Computed values

NaCl-type LuBi by r²SCAN+rVV10 → pressure shift rate of the highest-frequency vibrational mode 4.0 cm-1/GPa, γ_i of the highest-frequency mode 2.10, minimum mode Grüneisen parameter for frequencies at or above 50 cm-1 2.1, bulk modulus B 63 GPa
CaFeF5 [P2_1/c] by r²SCAN+U → pressure shift rate of the highest-frequency vibrational mode 8.6 cm-1/GPa, γ_i of the highest-frequency mode 0.74, bulk modulus B 53 GPa
t-LaNbO4 by r2SCAN → pressure shift rate of the highest-frequency vibrational mode 2.1 cm-1/GPa, γ_i of the highest-frequency mode 0.31, minimum mode Grüneisen parameter for frequencies at or above 50 cm-1 -2.2, bulk modulus B 117 GPa; vs experiment: LaNbO4 (C2/c): bulk modulus 111 GPa (high-pressure study to 3.3 GPa)
Mg2CoIr5B2 [P4/mbm] by r2SCAN → pressure shift rate of the highest-frequency vibrational mode 4.4 cm-1/GPa, γ_i of the highest-frequency mode 1.78, minimum mode Grüneisen parameter for frequencies at or above 50 cm-1 0.9, bulk modulus B 237 GPa
NbS2Cl2 [C2/m] by r²SCAN+rVV10 → pressure shift rate of the highest-frequency vibrational mode 2.2 cm-1/GPa, γ_i of the highest-frequency mode 0.09, minimum mode Grüneisen parameter for frequencies at or above 50 cm-1 0.08, bulk modulus B 24 GPa
BaZn2P2 [I4/mmm] by r2SCAN → pressure shift rate of the highest-frequency vibrational mode 5.2 cm-1/GPa, γ_i of the highest-frequency mode 1.03, minimum mode Grüneisen parameter for frequencies at or above 50 cm-1 0.96, bulk modulus B 60 GPa
Ca5Sb3O [I4/mcm] by r²SCAN+rVV10 → pressure shift rate of the highest-frequency vibrational mode 7.3 cm-1/GPa, γ_i of the highest-frequency mode 0.75, minimum mode Grüneisen parameter for frequencies at or above 50 cm-1 0.44, bulk modulus B 45 GPa
TiW [Cmmm] by r2SCAN → pressure shift rate of the highest-frequency vibrational mode 1.7 cm-1/GPa, γ_i of the highest-frequency mode 1.23, minimum mode Grüneisen parameter for frequencies at or above 50 cm-1 0.86, bulk modulus B 203 GPa
TaPd5Cu2 [I4/mmm] by r2SCAN → pressure shift rate of the highest-frequency vibrational mode 2.9 cm-1/GPa, γ_i of the highest-frequency mode 2.51, minimum mode Grüneisen parameter for frequencies at or above 50 cm-1 1.8, bulk modulus B 193 GPa
Ca2AlNbO6 [P21/c] by r2SCAN → pressure shift rate of the highest-frequency vibrational mode 5.1 cm-1/GPa, γ_i of the highest-frequency mode 1.16, minimum mode Grüneisen parameter for frequencies at or above 50 cm-1 0.78, bulk modulus B 189 GPa
ordered TiGe1.5Si0.5 [C222_1] by r2SCAN → pressure shift rate of the highest-frequency vibrational mode 4.5 cm-1/GPa, γ_i of the highest-frequency mode 1.58, minimum mode Grüneisen parameter for frequencies at or above 50 cm-1 0.6, bulk modulus B 126 GPa
NbFeRuAl [F-43m] by r2SCAN → pressure shift rate of the highest-frequency vibrational mode 2.4 cm-1/GPa, γ_i of the highest-frequency mode 1.71, minimum mode Grüneisen parameter for frequencies at or above 50 cm-1 1.65, bulk modulus B 235 GPa
Ag2MgSiS4 [I-4] by r2SCAN → pressure shift rate of the highest-frequency vibrational mode 7.9 cm-1/GPa, γ_i of the highest-frequency mode 1.00, minimum mode Grüneisen parameter for frequencies at or above 50 cm-1 0.51, bulk modulus B 63 GPa
α-quartz SiO2 [P3221] by r2SCAN → pressure shift rate of the highest-frequency vibrational mode -3.4 cm-1/GPa, γ_i of the highest-frequency mode -0.11, minimum mode Grüneisen parameter for frequencies at or above 50 cm-1 -0.52, bulk modulus B 39 GPa; vs experiment: bulk modulus 36.5 GPa (quartz)
NbS [P-6m2] by r2SCAN → pressure shift rate of the highest-frequency vibrational mode 4.2 cm-1/GPa, γ_i of the highest-frequency mode 2.12, minimum mode Grüneisen parameter for frequencies at or above 50 cm-1 1.6, bulk modulus B 187 GPa
perovskite YRuO3 by r2SCAN → pressure shift rate of the highest-frequency vibrational mode 5.6 cm-1/GPa, γ_i of the highest-frequency mode 1.74, minimum mode Grüneisen parameter for frequencies at or above 50 cm-1 0.6, bulk modulus B 197 GPa
BaSb3 [C2/m] by r²SCAN+rVV10 → pressure shift rate of the highest-frequency vibrational mode 3.4 cm-1/GPa, γ_i of the highest-frequency mode 0.70, minimum mode Grüneisen parameter for frequencies at or above 50 cm-1 -0.2, bulk modulus B 33 GPa
NdSbO4 [P21/c] by r2SCAN → pressure shift rate of the highest-frequency vibrational mode 5.8 cm-1/GPa, γ_i of the highest-frequency mode 1.18, minimum mode Grüneisen parameter for frequencies at or above 50 cm-1 0.1, bulk modulus B 154 GPa
pyrochlore Nd2Tc2O7 by r2SCAN → pressure shift rate of the highest-frequency vibrational mode 4.9 cm-1/GPa, γ_i of the highest-frequency mode 1.37, minimum mode Grüneisen parameter for frequencies at or above 50 cm-1 0.21, bulk modulus B 197 GPa
Er2Mg2Ru [I4/mmm] by r2SCAN → pressure shift rate of the highest-frequency vibrational mode 9.5 cm-1/GPa, γ_i of the highest-frequency mode 2.22, minimum mode Grüneisen parameter for frequencies at or above 50 cm-1 0.7, bulk modulus B 55 GPa
MgPd2Sn [Fm-3m] by r2SCAN → pressure shift rate of the highest-frequency vibrational mode 3.8 cm-1/GPa, γ_i of the highest-frequency mode 1.98, minimum mode Grüneisen parameter for frequencies at or above 50 cm-1 1.98, bulk modulus B 126 GPa
tetragonal Rh2MnSb by r2SCAN → pressure shift rate of the highest-frequency vibrational mode 2.4 cm-1/GPa, γ_i of the highest-frequency mode 2.04, minimum mode Grüneisen parameter for frequencies at or above 50 cm-1 2.04, bulk modulus B 183 GPa
YFe2Si2 [I4/mmm] by r2SCAN → pressure shift rate of the highest-frequency vibrational mode 5.6 cm-1/GPa, γ_i of the highest-frequency mode 1.73, minimum mode Grüneisen parameter for frequencies at or above 50 cm-1 1.23, bulk modulus B 127 GPa
ZrIr3B4 [P6_3/m] by r2SCAN → pressure shift rate of the highest-frequency vibrational mode 4.0 cm-1/GPa, γ_i of the highest-frequency mode 1.32, minimum mode Grüneisen parameter for frequencies at or above 50 cm-1 1.08, bulk modulus B 276 GPa